crystal; symmetry; case; functional; remark; result; experiment
Ir2Zn11; I-43m; -; r2SCAN; -; "energy above the convex hull 0.0 meV atom⁻¹; crystal binding energy relative to isolated atoms 2.57 eV atom⁻¹; DOS at the Fermi level 0.29 per eV per atom; band-structure Sommerfeld coefficient γ_band 8.8 mJ/(mol K²); crystal density 9.99 g/cm³; formation energy E_f calculated with spin–orbit coupling (SOC) -0.220 eV atom⁻¹"; -
hexagonal close-packed Re; -; -; r2SCAN; -; "phonon contribution to the entropy (T = 50 K) 3.5 J/(mol K); phonon contribution to the entropy (T = 100 K) 13.0 J/(mol K); phonon contribution to the entropy (T = 200 K) 27.5 J/(mol K); phonon contribution to the entropy (T = 298 K) 36.9 J/(mol K); phonon contribution to the entropy (T = 600 K) 54.0 J/(mol K); phonon contribution to the entropy (T = 1000 K) 66.6 J/(mol K)"; standard entropy = 8.73 cal/(mol K) (298 K)
scandium cobalt germanide (Sc2CoGe3); Cm; -; r2SCAN; -; "energy above the convex hull 91 meV atom⁻¹; crystal binding energy relative to isolated atoms 4.63 eV atom⁻¹; DOS at the Fermi level 0.48 per eV per atom; band-structure Sommerfeld coefficient γ_band 6.78 mJ/(mol K²); crystal density 6.08 g/cm³"; -
Ni-Al compound Ni8Al; I4/mmm; (001) surface, slab thickness = 3.5 Å; PBEsol+DMFT; -; γ 224.19 mJ/(mol K²); -
Ta-V-Fe compound Ta2VFe; Fm-3m; (110) surface, slab thickness = 4.3 Å; PBEsol+DMFT; -; γ 19.796 mJ/(mol K²); -
V-Zn compound VZn3; R-3m; -; r2SCAN; -; "energy above the convex hull 51 meV atom⁻¹; crystal binding energy relative to isolated atoms 2.33 eV atom⁻¹; DOS at the Fermi level 0.28 per eV per atom; band-structure Sommerfeld coefficient γ_band 2.60 mJ/(mol K²); crystal density 7.38 g/cm³"; -
Ti2Se; P63/mmc; -; PBEsol+DMFT; -; γ 5.214 mJ/(mol K²); -
MgHfNiRh; F-43m; -; r2SCAN; -; "energy above the convex hull 68 meV atom⁻¹; crystal binding energy relative to isolated atoms 5.12 eV atom⁻¹; DOS at the Fermi level 0.61 per eV per atom; band-structure Sommerfeld coefficient γ_band 5.72 mJ/(mol K²); crystal density 9.84 g/cm³; formation energy E_f calculated with spin–orbit coupling (SOC) -0.579 eV atom⁻¹"; -
Pt-In-Sn compound PtInSn; F-43m; -; r2SCAN; -; "mean linear thermal expansivity at 300 K 11.26 ×10⁻⁶ K⁻¹; overall Grueneisen parameter (T = 300 K) 1.999; Cp at 300 K 75.09 J/(mol K); S(298.15 K) 127.59 J/(mol K)"; -
scandium manganese silicide (Sc3MnSi3); C2/m; -; r2SCAN; -; "energy above the convex hull 10 meV atom⁻¹; crystal binding energy relative to isolated atoms 4.97 eV atom⁻¹; DOS at the Fermi level 0.56 per eV per atom; band-structure Sommerfeld coefficient γ_band 9.24 mJ/(mol K²); crystal density 3.73 g/cm³"; -
lithium nickel technetium oxide (LiNiTc2O8); P-3m1; -; r2SCAN+U; -; "energy above the convex hull 115 meV atom⁻¹; DOS at the Fermi level 0.49 per eV per atom; band-structure Sommerfeld coefficient γ_band 13.8 mJ/(mol K²); crystal density 4.25 g/cm³"; -
cerium palladium arsenide (CePd3As2); C2/m; -; r2SCAN; -; "energy above the convex hull 0.0 meV atom⁻¹; crystal binding energy relative to isolated atoms 4.56 eV atom⁻¹; DOS at the Fermi level 0.47 per eV per atom; band-structure Sommerfeld coefficient γ_band 6.72 mJ/(mol K²); crystal density 9.19 g/cm³"; -
Sr2Cu2Sn; Immm; -; r2SCAN; -; "energy above the convex hull 123 meV atom⁻¹; crystal binding energy relative to isolated atoms 3.26 eV atom⁻¹; DOS at the Fermi level 0.26 per eV per atom; band-structure Sommerfeld coefficient γ_band 3.05 mJ/(mol K²); crystal density 5.62 g/cm³; formation energy E_f calculated with spin–orbit coupling (SOC) -0.329 eV atom⁻¹"; -
amorphous 31.5Nb2O5·29.8La2O3·38.7TiO2; -; -; r2SCAN+rVV10; a learned potential made the glass; "S_vib(300 K) 2.54 k_B per atom; vibrational zero-point energy 66.1 meV atom⁻¹"; -
Sm-Mn-Ga compound Sm2MnGa6; Fm-3m; -; r2SCAN; -; "energy above the convex hull 0.0 meV atom⁻¹; DOS at the Fermi level 0.25 per eV per atom; band-structure Sommerfeld coefficient γ_band 5.22 mJ/(mol K²); crystal density 7.53 g/cm³; net magnetic moment excluding 4f moments 2.66 μB per formula unit"; -
Ti-V-Pt compound TiVPt14; Imm2; -; PBEsol+DMFT; -; γ 54.22 mJ/(mol K²); -
Al2SeS2; I41md; -; r2SCAN+rVV10; -; "phonon contribution to the entropy (T = 50 K) 15.5 J/(mol K); phonon contribution to the entropy (T = 100 K) 43.0 J/(mol K); phonon contribution to the entropy (T = 200 K) 92.5 J/(mol K); phonon contribution to the entropy (T = 298 K) 132.0 J/(mol K); phonon contribution to the entropy (T = 600 K) 212.0 J/(mol K); phonon contribution to the entropy (T = 1000 K) 274.0 J/(mol K)"; -
Hf-V-Rh compound Hf3VRh2; P4/mmm; -; r2SCAN; -; "energy above the convex hull 14 meV atom⁻¹; crystal binding energy relative to isolated atoms 6.41 eV atom⁻¹; DOS at the Fermi level 0.68 per eV per atom; band-structure Sommerfeld coefficient γ_band 9.60 mJ/(mol K²); crystal density 12.52 g/cm³; formation energy E_f calculated with spin–orbit coupling (SOC) -0.648 eV atom⁻¹"; -
As1 Cd1 P1; I2_12_12_1; -; r2SCAN; -; "phonon contribution to the entropy (T = 50 K) 15.9 J/(mol K); phonon contribution to the entropy (T = 100 K) 39.9 J/(mol K); phonon contribution to the entropy (T = 200 K) 77.7 J/(mol K); phonon contribution to the entropy (T = 298 K) 104.1 J/(mol K); phonon contribution to the entropy (T = 600 K) 154.2 J/(mol K); phonon contribution to the entropy (T = 1000 K) 191.7 J/(mol K)"; -
Ag2 Ge1 Mg1 S4; I-42m; -; r2SCAN, harmonic; -; "high-to-low edge ratio of the lowest-lying vibrational band gap at the r2SCAN level (1 if no gap opens) 1.09; r2SCAN ZPE 36.8 meV atom⁻¹; r2SCAN vibrational entropy at 298 K 272.8 J/(mol K)"; -
NbMoS4; P-6m2; -; r2SCAN+rVV10; -; "energy above the convex hull 20 meV atom⁻¹; crystal binding energy relative to isolated atoms 5.27 eV atom⁻¹; DOS at the Fermi level 0.15 per eV per atom; band-structure Sommerfeld coefficient γ_band 2.04 mJ/(mol K²); crystal density 4.69 g/cm³"; -
Ta-V-Ga compound Ta3VGa4; Cm; -; PBEsol+DMFT; -; γ 7.648 mJ/(mol K²); -
GaAl3Sb4; Pm; -; PBEsol; -; "lowest ω_opt(Γ) (< 0 if imaginary) 42.16 cm⁻¹; mean linear thermal expansivity at 300 K 4.535 ×10⁻⁶ K⁻¹; overall Grueneisen parameter (T = 300 K) 0.552; Cp at 300 K 184.72 J/(mol K); S(298.15 K) 276.56 J/(mol K)"; -
AlP; P42/mnm; -; r2SCAN; -; "lowest ω_opt(Γ) (< 0 if imaginary) 53.47 cm⁻¹; mean linear thermal expansivity at 300 K 2.697 ×10⁻⁶ K⁻¹; Cp at 300 K 41.18 J/(mol K); S(298.15 K) 41.66 J/(mol K)"; "AlP (F-43m): heat capacity = 42.14 J/(mol K) (300 K, handbook value), standard entropy = 11.3 cal/(mol K) (298 K); AlP (zinc blende, F-43m): linear thermal expansion coefficient = 4.5 10⁻⁶/K"
As1 Nb1 O5; P4/n; -; r2SCAN; -; "constant-volume heat capacity (Cv, 50 K) 16.8 J/(mol K); constant-volume heat capacity (Cv, 100 K) 51.1 J/(mol K); constant-volume heat capacity (Cv, 200 K) 98.7 J/(mol K); constant-volume heat capacity (Cv, 298 K) 124.6 J/(mol K); constant-volume heat capacity (Cv, 600 K) 156.8 J/(mol K); constant-volume heat capacity (Cv, 1000 K) 167.3 J/(mol K)"; -
lambda-MnO2; -; -; r2SCAN+U; -; "phonon contribution to the entropy (T = 50 K) 1.2 J/(mol K); phonon contribution to the entropy (T = 100 K) 6.3 J/(mol K); phonon contribution to the entropy (T = 200 K) 21.6 J/(mol K); phonon contribution to the entropy (T = 298 K) 39.0 J/(mol K); phonon contribution to the entropy (T = 600 K) 81.3 J/(mol K); phonon contribution to the entropy (T = 1000 K) 117.0 J/(mol K)"; MnO2 (pyrolusite, P42/mnm): standard entropy = 53.05 J/(mol K) (298 K)
Sc-Co-Zn compound ScCo2Zn; Cmcm; -; PBEsol+DMFT; -; γ 9.868 mJ/(mol K²); -
LaRhBi; P-62m; -; r2SCAN; -; "energy above the convex hull 29 meV atom⁻¹; crystal binding energy relative to isolated atoms 4.75 eV atom⁻¹; DOS at the Fermi level 0.44 per eV per atom; band-structure Sommerfeld coefficient γ_band 3.12 mJ/(mol K²); crystal density 10.23 g/cm³; formation energy E_f calculated with spin–orbit coupling (SOC) -0.837 eV atom⁻¹"; -
potassium osmium phosphide (K3Os2P3); P2_1/m; -; r2SCAN; -; "energy above the convex hull 0.0 meV atom⁻¹; crystal binding energy relative to isolated atoms 4.10 eV atom⁻¹; DOS at the Fermi level 0.62 per eV per atom; band-structure Sommerfeld coefficient γ_band 11.76 mJ/(mol K²); crystal density 5.16 g/cm³; formation energy E_f calculated with spin–orbit coupling (SOC) -0.468 eV atom⁻¹"; -
fluorite-type NiSi2; -; -; r2SCAN, harmonic; -; "r2SCAN vibrational entropy at 298 K 62.7 J/(mol K); max. phonon frequency at q = 0 (r2SCAN, without NAC) 338 cm⁻¹; largest imaginary phonon frequency (r2SCAN, given as negative, 0 if none) 0 cm⁻¹; min. optical phonon freq. at Γ (DFT-r2SCAN, neg. if imag.) 319 cm⁻¹; average phonon frequency (r2SCAN) 283 cm⁻¹; r2SCAN ZPE 52.7 meV atom⁻¹"; standard entropy = 65.3 J/(mol K) (298 K)
Ca-In-Ga compound Ca3In12Ga; P4/mmm; -; r2SCAN; -; "crystal binding energy relative to isolated atoms 2.65 eV atom⁻¹; DOS at the Fermi level 0.38 per eV per atom; band-structure Sommerfeld coefficient γ_band 14.2 mJ/(mol K²); crystal density 6.41 g/cm³"; -
zirconium manganese nickel phosphide (Zr4MnNiP2); Pm; -; r2SCAN; -; "energy above the convex hull 60 meV atom⁻¹; crystal binding energy relative to isolated atoms 5.62 eV atom⁻¹; DOS at the Fermi level 0.48 per eV per atom; band-structure Sommerfeld coefficient γ_band 9.04 mJ/(mol K²); crystal density 6.53 g/cm³"; -